Calculated properties

At the r2SCAN level, CoRu6Al [P4/mmm] shows an equilibrium crystal shape (ECS) elongation of 1.01, an equilibrium crystal shape (ECS) flatness of 1, a surface energy weighted by Wulff facet area fractions of 2.29 J m-2, a formation energy E_f of 5 nm NPs of 0.290 eV per atom and a Wulff crystal sphericity of 0.92.
In experiments on Mn3Al2Si3O12 (Ia-3d), the shear modulus is 93.35 GPa (garnet, 298 K, Hill average from single-crystal constants, resonance), the Poisson's ratio is 0.274 (garnet, 298 K, Hill average from single-crystal constants, resonance), the C11 is 309.5 GPa (spessartite, garnet, single crystal, 298 K, 95 mol% spessartite) and the C12 is 114 GPa (295 K, Brillouin scattering). According to optB88-vdW, Mn3Al2Si3O12 [Ia-3d] has an isotropic modulus of rigidity of 84.7 GPa, a polycrystalline Young's modulus E of 217 GPa, a ν (polycrystalline) of 0.282, an elastic stiffness constant C11 of 285 GPa, an elastic stiffness constant C12 of 107 GPa and an elastic stiffness constant C13 of 107 GPa.
According to r2SCAN, Ag5Te4 [P-1] has a shortest Ag–Te bond length of 2.78 Å.
At the r2SCAN+rVV10 level, C10H14DyN3O10 [P-1] shows a N 2p orbital occupancy per atom of 2.4, a nitrogen 2p band centre (filled states only, valence band top at zero) of -6.79 eV, a H 1s orbital occupancy per atom of 0.6, a hydrogen 1s band centre (filled states only, valence band top at zero) of -6.08 eV, a Dy 5d orbital occupancy per atom of 1.2 and a dysprosium 5d band centre (filled states only, valence band top at zero) of -5.20 eV.
At the r2SCAN+rVV10 and HSE06 level, NbP2S6 [P1] (remark: signs depend on the cell's orientation) shows a d21 coefficient of -0.7 pC/N, a d22 coefficient of 1.5 pC/N, a d23 coefficient of 1.3 pC/N, a d24 coefficient of 4.3 pC/N, a d25 coefficient of -5.8 pC/N and a d26 coefficient of 1.5 pC/N.
According to r2SCAN+rVV10, K2PbBeBr6 [R3] has a hole effective mass m_h* in the (001) plane of 7.2 m0 and a hole mass parallel to the c-axis of 4.3 m0.
According to r2SCAN, Ta2PtBe2 (0 0 1) [P4/mbm] has an E_surf of 3.14 J m-2.
According to r2SCAN shifted to the HSE06 gap, ZrWMoO8 [R3] has a RI at 589 nm (polarization ⊥ c) of 2.10 and a n (E ∥ c, λ = 589 nm) of 2.14.
At the r2SCAN+rVV10 level, CsRb2HfBr8 [P2/m] shows an average atomic basin volume of cesium from Bader analysis of 40.9 Å^3, an average atomic basin volume of rubidium from Bader analysis of 26.3 Å^3, an average atomic basin volume of hafnium from Bader analysis of 12.4 Å^3 and an average atomic basin volume of bromine from Bader analysis of 37.8 Å^3.
According to r2SCAN, InAsO3 [Pnma] has an As 4p orbital occupancy per atom of 1.7, an arsenic 4p band centre (filled states only, valence band top at zero) of -4.18 eV, an O 2p orbital occupancy per atom of 4.9 and an oxygen 2p band centre (filled states only, valence band top at zero) of -3.65 eV.
At the r2SCAN+rVV10 with HSE06 band edges level, Fm-3m Au(110) on Pnma MoO3(100) (remark: this method failed a lab check: a barrier's change between two metals on one substrate) shows an electron injection barrier of 0.275 eV and a hole injection barrier of 2.93 eV.
At the r2SCAN level, Ba3EuNb2O9 [P-3m1] shows a mean Bader effective charge Q_B of Ba of 1.59 e, a mean Bader effective charge Q_B of Eu of 1.76 e, a mean Bader effective charge Q_B of Nb of 2.77 e and a mean Bader effective charge Q_B of O of -1.34 e.
At the r2SCAN level, Ba4CaMg3 [Pmmm] shows a r2SCAN London penetration depth λ_L in the clean limit, including any SOC correction of 90 nm, a clean-limit coherence length (r2SCAN, with any SOC correction) of 2599 nm, a λ_ep⟨(ħω)²⟩ in r²SCAN, including any correction for spin–orbit coupling of 38 meV², a logarithmic moment ω_log of the Eliashberg spectral function at the r2SCAN level, after any spin-orbit correction of 7.0 meV and a depairing current density J_d of the defect-free crystal of 0.48 MA/cm².
According to AM05, CuAuAgIn [I-4m2] has a ΔH_f of -0.07 eV per atom.
At the r2SCAN+rVV10 level, Mn3AgAsTe2 [P4/nmm] shows a G-modulus of 17 GPa and a tensile modulus of 42 GPa.
According to r2SCAN, Mg2PdO4 [Imma] has an rms displacement of Mg along the a axis at 298 K of 0.074 Å, an RMS atomic displacement (Mg, b axis, 298 K) of 0.069 Å, an rms displacement of Mg along c at 298 K of 0.072 Å, an rms displacement of Pd along the a axis at 298 K of 0.057 Å, an RMS atomic displacement (Pd, b axis, 298 K) of 0.049 Å and an rms displacement of Pd along c at 298 K of 0.054 Å.
At the GW (G0W0@r2SCAN) level, La3InO6 [Cmc2_1] shows a calculated minimum direct band gap of 4.78 eV, a quasi-particle pole strength at the valence band top of 0.76, a Z factor at the conduction band edge of 0.82, a calculated band gap including spin-orbit coupling of 4.65 eV and a calculated spin-orbit-corrected direct band-gap energy of 4.78 eV.
At the r2SCAN level, TiAgZn2 [P4/mmm] shows an elastic modulus c11 of 184 GPa, an elastic modulus c12 of 59.3 GPa, an elastic modulus c13 of 94.7 GPa, an elastic modulus c33 of 140 GPa, an elastic modulus c44 of 77.5 GPa and an elastic modulus c66 of 30.7 GPa.
At the r2SCAN+rVV10 level, Ta9As [P4/nmm] shows a width of the photon-energy range with indefinite permittivity of 0.00 eV, a metric chroma (C*) of 2, a CIELAB lightness of 72, a colour coordinate a* of 2, a colour coordinate b* of -1 and a minimum ħω_p over polarizations of 2.80 eV.
According to r2SCAN, Ag8Zn4Sc3MoF28 [Pm] has a ρ of 5.12 g cm⁻³, a formation energy with respect to competing phases of 49 meV/atom and a cohesive energy E_c of 4.14 eV per atom.
According to r2SCAN with HSE06 band edges, the Be_i defect in SrBe2N2 [I4/mcm] (remark: further charges may be stable) has an E_ZPL (hole capture, initial charge +1) of 2.56 eV, an E_rel (h⁺ capture at q = +1) of 0.52 eV, a mean phonon energy ħω for hole capture at q = +1 of 73 meV, a lower limit of the Huang-Rhys parameter for hole capture at q = +1 of 7.0, a classical barrier ΔE_b for non-radiative hole capture in the +1 charge state of 2.03 eV and an emission peak energy for radiative hole capture in charge state +1 of 2.04 eV.
At the r2SCAN+rVV10 level, Tl2ZrSe3 [P2_1/m] shows an elastic modulus c44 of 23.8 GPa, an elastic modulus c55 of 26.1 GPa, an elastic modulus c66 of 16.4 GPa, an elastic modulus c15 of 7.3 GPa, an elastic modulus c25 of -11.2 GPa and an elastic modulus c35 of 2.8 GPa.
At the r2SCAN+rVV10 level, BaAuCmSe3 [Cmcm] shows a valence-band separation E_v1 − E_v2 within the VBM spin channel of 0.03 eV.
At the HSE06 level, Fe(H2PO4)3 [R-3c] shows a calculated minimum direct band gap of 4.39 eV.
At the PBEsol + SOC level, TiTaC2 [R-3m] shows a λ_ep of 0.48, a partial λ of the lowest three phonon branches relative to λ_tot of 35 %, a superconducting transition temperature of 2.1 K, a superconducting critical temperature T_c (anisotropic calculation) of 2.3 K, a McMillan superconducting critical temperature of 2.6 K and an Allen-Dynes superconducting critical temperature of 2.6 K.
In the lab, AgGaS2 (I-42d) shows a band gap of 2.65 eV. At the GW (G0W0@HSE06) level, AgGaS2 [C2/m] shows a calculated bandgap of 1.99 eV.
According to r2SCAN, Sr2CuRhO5 [Cmc21] has a G-modulus of 50.1 GPa, a tensile modulus of 129 GPa, a Poisson's ratio of 0.29, a ρ of 6.02 g cm⁻³, a bulk modulus under hydrostatic loading of 95.7 GPa and an A^U of 0.36.
According to r2SCAN, Sr2CoRh [P2/m] has a ΔH_f of -0.10 eV per atom.
According to r2SCAN, BaLa2SnO6 [R3] (+1.5% uniaxial strain along [0001]) has a lowest zone-center optical phonon frequency (negative if imaginary) of 78.43 1/cm, a direction-averaged optical dielectric constant of 4.001, a zero-frequency electronic refractive index (directional average) of 2.000 and a Δn (n_e − n_o) of -0.064.
According to r2SCAN+rVV10, Nb5Se4 (100) grown on AlGaAs2 (100) [zincblende (110)] has a minimum interfacial distance of 2.46 Å and an interfacial dipole of -0.58 eV.
According to HSE06, ternary skutterudite Rh2Ge3Se3 (10-11) (outermost layer a half layer of Ge2Se2, subsurface GeSe2, Ge, 4 Rh, Ge, GeSe2, Ge2Se2 and GeSe2, from the bulk band edges) has a surface ionization potential of 5.07 eV.
According to r2SCAN+rVV10, InGaSeS [P3m1] has a modulus of the gallium nuclear quadrupole coupling e²Qq/h of 27.4 MHz, a max. NQR freq. (Ga) of 13.7 MHz, a main component V_zz of the EFG tensor at Se of 2.33 ×10²¹ V/m², a η of the EFG at Se of 0.00, a main component V_zz of the EFG tensor at S of -9.84 ×10²¹ V/m² and a η of the EFG at S of 0.00.